- Ag3F5 (P21/m): r²SCAN net magnetic moment 0.00 μB/atom
- TiMn₂O₆ (P3̄1m, trigonal): GGA-PBEsol (remark: not the ground state) net magnetic moment 0.67 μB/atom
- M-gadolinium tantalate: HSE net magnetic moment 1.17 μB/atom; vs experiment: saturation moment per atom = 1.147 μB (powder, saturating magnetisation at 2 K and 9 T)
- FePd₃Cu (Cmcm, orthorhombic), (1 1 0) facet, 7.6 Å slab: r²SCAN+rVV10 net magnetic moment 0.88 μB/atom
- Sc₂RuSi₂ (C2/m, monoclinic): r²SCAN net magnetic moment 0.00 μB/atom
- Cs₂BaZn₃F₁₂ (R3̄m, rhombohedral): r²SCAN net magnetic moment 0.11 μB/atom
- OsInO4 (P21/c): PBEsol+SOC net magnetic moment 0.04 μB/atom
- sulvanite-type copper vanadium telluride: r²SCAN+rVV10 net magnetic moment 0.00 μB/atom
- CaNiO₂ (P4/mmm, tetragonal), pressure: 12 GPa: DFT-LDA net magnetic moment 0.06 μB/atom
- manganese phosphorus trisulfide (MnPS₃) (R3̄, rhombohedral): r²SCAN+rVV10 net magnetic moment 0.00 μB/atom
- MnRuCoSn (F4̄3m, cubic), (1 1 0) facet, 4.3 Å slab: PBEsol+SOC net magnetic moment 0.94 μB/atom
- Sc₅Mg₂₄ (I4̄3m, cubic): r²SCAN net magnetic moment 0.06 μB/atom
- Mn2AuS3 (Ibam): r²SCAN net magnetic moment 0.00 μB/atom
- Bi3ReO8 (Ia-3): HSE net magnetic moment 0.00 μB/atom
- Zr3MoCo8 (R3m): r²SCAN net magnetic moment 0.96 μB/atom
- stannite-type Cu₂CoSiS₄: r²SCAN net magnetic moment 0.00 μB/atom